Computed values

crystal & space group & system & method & remark & result & expt. \\
\hline
rhombohedral Ga7S10 & R32 & - & DFT (r2SCAN) & signs depend on the cell's orientation & electro-optic coefficient r11 0.45 pm/V; electro-optic coefficient r41 0.36 pm/V & - \\
layered antiperovskite Li7O2Br3 & - & - & vdW-DF3-opt1 & - & V/N 13.7 Å3/atom & volume = 14.66 Å³/atom (diffraction) \\
rhombohedral USc3K3S8 & R-3m & - & r2SCAN+rVV10 & - & avg. Bader charge (K) 0.81 e; avg. Bader charge (Sc) 1.89 e; avg. Bader charge (U) 2.10 e; avg. Bader charge (S) -1.27 e & - \\
monoclinic Sn2Cd2Sb3As & C2 & - & r2SCAN+rVV10 & - & EFG tensor eigenvalue Vzz for Cd 2.07 ×10²¹ V/m²; (Vxx − Vyy)/Vzz at the Cd site 0.94; EFG tensor eigenvalue Vzz for Sn -1.62 ×10²¹ V/m²; (Vxx − Vyy)/Vzz at the Sn site 0.82; EFG tensor eigenvalue Vzz for As -14.6 ×10²¹ V/m²; (Vxx − Vyy)/Vzz at the As site 0.72 & - \\
monoclinic GeSb & C2/m & recoil-free γ-ray resonance absorption by antimony-121 & r2SCAN+rVV10 & - & mean isomer shift δ with respect to InSb -1.99 mm/s & - \\
orthorhombic Ga3Hf2 & Fdd2 & - & DFT (r2SCAN) & - & density of states at the Fermi level with spin-orbit coupling 0.42 per eV per atom & - \\
CdTe & - & -1% biaxial strain in the (110) plane & DFT-PBEsol & without LO-TO splitting & top zone-centre optical mode 144 1/cm & unstrained CdTe (F-43m): highest zone-centre phonon = 141 cm⁻¹ (Raman scattering) \\
orthorhombic AlPt2Y2 & Immm & - & DFT (r2SCAN) & - & N(EF) 0.59 per eV per atom & - \\
trigonal Ga3Sr4 & P-3 & - & DFT (r2SCAN) & metallic, and in good metals electrons carry most of the heat & B/G ratio 2.08; longitudinal sound velocity vL 3.26 km/s; transverse wave speed cT 1.76 km/s; mean sound velocity vm 1.97 km/s; characteristic Debye temperature Θ 181 K; κ_min 0.36 W/m·K & - \\
LiBe4In4Al5Si6N20 & Pc & gap: HSE06, wavelength: 589, thickness: 500 & r2SCAN with independent particles and HSE06's gap, where absorption reaches 1 per μm & by direct transitions alone, 0.32 eV above the indirect gap & photon energy at which the absorption coefficient reaches 1 μm⁻¹ 4.82 eV & - \\
tetragonal MgCu2SiS4 & I-42m & small hole polaron & DFT (r2SCAN) & no self-trapped carrier was found & self-trapping energy 0.00 eV & - \\
MgAg5 & Cmmm & - & DFT (r2SCAN) & - & ωp 8.18 eV; r.m.s. Fermi speed 13.0 ×10⁵ m/s; ρλ 9.81 ×10⁻¹⁶ Ω m²; smallest principal plasma frequency 7.99 eV; ωp,max 8.31 eV; ρλ along the most favorable axis 9.52 ×10⁻¹⁶ Ω m² & - \\
hexagonal AlPd2Y & P63/mmc & +2.25% shear strain between [11-20] and [1-100] & hybrid DFT (HSE06) & - & lowest ω_opt(Γ) (< 0 if imaginary) 72.99 1/cm & - \\
glassy Ge25S5Se70 & - & - & r2SCAN+rVV10 & a learned potential made the glass & mass per unit volume 3.96 g/cm3 & - \\
BaSrRh2Ge2 & P4mm & - & r2SCAN+rVV10 & - & unscreened Drude plasma energy 2.67 eV; smallest principal Drude plasma energy ħω_p 2.48 eV; position of the lowest plasmon resonance 9.41 eV; plasmonic figure of merit −ε′/ε″ at 633 nm 0.11; solar absorptance of an opaque sample 53 %; daylight transmittance of a 10 nm film 42 % & - \\
Fe2AlSi & P4/mmm & - & DFT (r2SCAN) & - & absorption cross section per unit volume of a small sphere in water from 400 to 700 nm 14 μm²/μm³; absorption cross section per unit volume of a small sphere in water from 700 to 1350 nm 9.3 μm²/μm³ & - \\
cubic Ge(110)/cubic CdS(110) & - & - & r2SCAN+rVV10 with HSE06 band edges & this method missed its lab check & conduction band lineup (Ge measured from CdS) 0.38 eV & the interface of Ge with CdS: conduction band offset = 0 eV (in size, amorphous Ge on cleaved CdS, photoemission) \\
YNiRu2C & P4/mmm & - & DFT (r2SCAN) & - & μ_Y -0.05 μ_B; μ_Ni 0.43 μ_B; μ_Ru 0.31 μ_B & - \\
RhPt2Sn & P4/mmm & - & DFT (r2SCAN) & - & density of electronic states g(E) within roughly 0.2 eV on either side of the Fermi level 0.627 states/eV per atom; average band velocity magnitude at EF 3.055 10⁵ m/s & - \\
EuNiGa6 & P4/mmm & - & optPBE-vdW & doubtful & spin polarisation near the Fermi level 32.36 % & - \\
orthorhombic Ge2SeTe & Pmn21 & -1.2% biaxial strain in the (010) plane & r2SCAN+rVV10 & - & distance from germanium to the furthest atom in its first coordination sphere 2.745 angstrom; (010) out-of-plane strain 0.813 % & - \\
monoclinic SnSr2Br8 & C2/m & - & DFT (r2SCAN) & - & theoretical density 4.162 g/cm3; average distance from each atom to its closest neighbor 2.753 angstrom; lattice parameter a 12.85 angstrom; lattice parameter b 9.889 angstrom; length of lattice vector c 6.257 angstrom; β (conventional cell) 110.5 deg & - \\
I41/a BaAu2O4(110) on Pm-3m RbAu(110) & - & - & r2SCAN+rVV10 & - & ideal work of separation (W_sep) 1.91 J/m2; minimum atom–atom distance between film and substrate 2.08 angstrom; interface dipole 3.17 eV & - \\
Ca2MnI6 & - & Ag substituting for Mn in a sheet, 1 in 4 & hybrid DFT (HSE06) & doubtful: the cell's symmetry or starting geometry may have kept it from a lower structure & theoretical maximum gap around the Fermi energy 3.678 eV; theoretical E_gap (HOMO-LUMO) 0.288 eV & - \\